Simulation summary

r2SCAN+U run on CuVF3 (No. 216) finished: magnetic moment per atom = 0.50 μB per atom
r2SCAN with hybrid band edges run on amorphous Ga0.6Zr0.4O1.7 on GaN (remark: a learned potential made the glass) finished: valence band lineup (semiconductor measured from the insulator) = 1.015 eV
r2SCAN+rVV10 run on Ca6SbAs2I3 (No. 12) finished: energy above the hull (EAH) = 10 meV atom⁻¹, E_coh = 3.80 eV/atom, crystallographic density Dx = 3.90 g/cc, formation energy with SOC = -1.583 eV/atom
r2SCAN+U shifted to the HSE06 gap run on AgFe2Mo3O12 (P-1) finished: computed offset of the absorption onset above the band gap = 0.04 eV, photon energy at which the direct absorption coefficient reaches 10 μm⁻¹ = 3.99 eV, α at 589 nm (direct transitions only) = 0.53 per μm, η_max of an ideal 0.5 μm thick solar cell (direct transitions only) = 15.6 %
DFT-r2SCAN run on Pb4Se3S (No. 8) finished: bulk modulus K = 9 GPa
PBEsol + SOC run on BaCuIn2Sn (No. 107) finished: resistivity ρa at T = 300 K = 18 μΩ·cm, ρc(300 K) = 33 μΩ·cm
DFT-HSE06 run on chalcopyrite zinc silicon arsenide, uniaxial strain ∥ [001]: +1.2% finished: average volume per atom = 21.7 Å³ per atom
r2SCAN+rVV10 run on Sn(NH3)2F4 (P21/c) finished: electric field gradient Vzz at Sn = -7.92 ×10²¹ V/m², EFG asymmetry parameter η at the Sn site = 0.63, electric field gradient Vzz at N = -2.79 ×10²¹ V/m², EFG asymmetry parameter η at the N site = 0.14, absolute value of the nuclear quadrupole coupling constant of nitrogen = 1.38 MHz, highest N NQR frequency = 1.08 MHz
DFT-r2SCAN run on Mn2RuSn (I-4m2) finished: manganese 3d density of states at the Fermi energy per eV per manganese atom = 0.26, ruthenium 4d density of states at the Fermi energy per eV per ruthenium atom = 0.50, tin 5s density of states at the Fermi energy per eV per tin atom = 0.029, tin 5p density of states at the Fermi energy per eV per tin atom = 0.16
r2SCAN with HSE06 band edges run on Ba2Y2O5 (No. 12), native O interstitial (O_i), defect formation energy minimized over growth conditions (remark: further charges may be stable) finished: E_form (EF at midgap) = 0.81 eV
r2SCAN+rVV10 run on Ag2CdGeTe3Se (No. 8) finished: vib. free energy (50 K) = 19 meV atom⁻¹, vib. free energy (100 K) = 10 meV atom⁻¹, vib. free energy (200 K) = -21 meV atom⁻¹, vib. free energy (298 K) = -64 meV atom⁻¹, vib. free energy (600 K) = -239 meV atom⁻¹, vib. free energy (1000 K) = -530 meV atom⁻¹
DFT-r2SCAN run on Sc7Ga2Te2 (Imm2) finished: magnetic moment per atom = 0.00 μB per atom
a learned potential, harmonic, on a structure that the potential relaxed and DFT didn't run on HgTl2O (No. 160), element: Hg finished: minimum optical mode frequency at Γ from a machine-learning force field (MLFF, imaginary modes negative) = 20 cm-1, maximum phonon frequency at Γ from a machine-learned interatomic potential (no NAC) = 306 cm-1, lowest vibrational wavenumber among modes that double the unit cell (machine-learned force field, negative when imaginary) = 13 cm-1, frequency of the most unstable phonon mode with a machine-learned interatomic potential (negative, or 0 if all modes are stable) = 0 cm-1, upper limit of the phonon spectrum predicted by an ML potential = 392 cm-1, MLIP-predicted mean phonon wavenumber = 92 cm-1
r2SCAN-L run on bcc silver, at 2.5 gigapascals finished: average volume per atom = 17.4 Å³ per atom; vs expt.: Ag (Fm-3m) at ambient pressure: volume 17.05 Å³/atom (293 K, diffraction)
DFT-r2SCAN run on ZrRu4Ga3 (No. 166) finished: heat of formation = -0.49 eV/atom
DFT-r2SCAN run on ZrGa (No. 63) finished: elastic tensor component C11 = 177 GPa, elastic tensor component C12 = 69.1 GPa, elastic tensor component C13 = 100 GPa, elastic tensor component C22 = 281 GPa, elastic tensor component C23 = 47.1 GPa, elastic tensor component C33 = 215 GPa
r2SCAN+rVV10 with HSE06 band edges run on Te2SO7 (Pmn21), C on O's site, site 4b at 0.24 0.91 0.87, in the growth that favours it most (remark: further charges may be stable) finished: ΔEf(q = -2) with the Fermi energy at the VBM = 9.98 eV
DFT-HSE06 run on (010)-oriented InAsSe3 surface (No. 36), outermost layer Se, subsurface Se and As, from the bulk band edges finished: surface electron affinity χ = 4.57 eV
DFT-r2SCAN run on (100)-oriented SrGe2O5 surface (No. 15), outermost layer O, subsurface O and SrGe2O finished: surface energy = 0.46 J/m^2
r2SCAN shifted to the HSE06 gap + SOC run on Cs4US5 (No. 79) finished: no(589 nm) = 2.41, real part of the refractive index for E ∥ c at 589 nm = 2.15
r2SCAN+rVV10 run on C16H15NO2 (P-1) finished: DOS effective mass md* of the conduction band = 18 mₑ, CB effective density of states at 300 K = 1.9e+21 cm⁻³, energy offset of the second conduction band from the first = 0.27 eV, hole effective mass mh* = 6.9 mₑ, valence band DOS mass = 7.2 mₑ, effective density of states in the valence band at 300 K = 4.9e+20 cm⁻³
DFT (LDA) run on LaScIn2O6 (R-3), +0.8% uniaxial strain along [11-20] finished: computed smallest valence-to-conduction band gap at the same k-point = 2.779 eV
r2SCAN+U run on Pu(PO4)F (Pnma) finished: heat of formation = -3.16 eV/atom
DFT-HSE06 run on Cu3P2O8 (R3), Si substituting for P (site 2 of 2), 1 in 4 (remark: not the ground state; doubtful) finished: computed widest gap in the density of states around EF = 2.515 eV
DFT-r2SCAN run on LiBaHgF6 (No. 149) finished: electric field gradient Vzz at Li = -0.05 ×10²¹ V/m², EFG asymmetry parameter η at the Li site = 0.00, absolute value of the nuclear quadrupole coupling constant of lithium = 0.048 MHz, highest Li NQR frequency = 0.024 MHz, electric field gradient Vzz at Ba = -5.47 ×10²¹ V/m², EFG asymmetry parameter η at the Ba site = 0.00
DFT-HSE06 run on (001)-oriented Ca2CrNbO6 surface (No. 14), outermost layer Ca2O2, subsurface 2 O, from the bulk band edges finished: surface ionisation energy = 4.57 eV
DFT-r2SCAN run on Ca6MgAg5 (No. 10) finished: bulk modulus K = 36 GPa
r2SCAN+U run on RbMn3O8 (No. 12) finished: average Bader volume of Rb = 25.7 Å³, average Bader volume of Mn = 7.4 Å³, average Bader volume of O = 15.2 Å³
r2SCAN shifted to the HSE06 gap run on SrNb2O4 (No. 57) finished: refractive index along the a axis at 589 nm = 3.45, refractive index along the b axis at 589 nm = 2.27, real part of the refractive index for E ∥ c at 589 nm = 3.43
vdW-DF-cx run on MgZnS2 (No. 122) finished: lowest q = 0 optical phonon frequency ν_opt (minus sign if imaginary) = 77.97 cm-1
r2SCAN, with independent particles run on Ag3Sn (No. 139), gap: HSE06, wavelength: 248, period: 100, width: 30, height: 150 finished: film refractive index at 248 nm = 1.22, imaginary refractive index k of the film at 248 nm = 1.69
r2SCAN+rVV10 run on P-6m2 NbN(10-10) grown on R-3m TlBiTe2(10-14) (remark: this method failed a lab check: work of separation) finished: work per unit area to separate the interface into two free surfaces = 0.54 J/m^2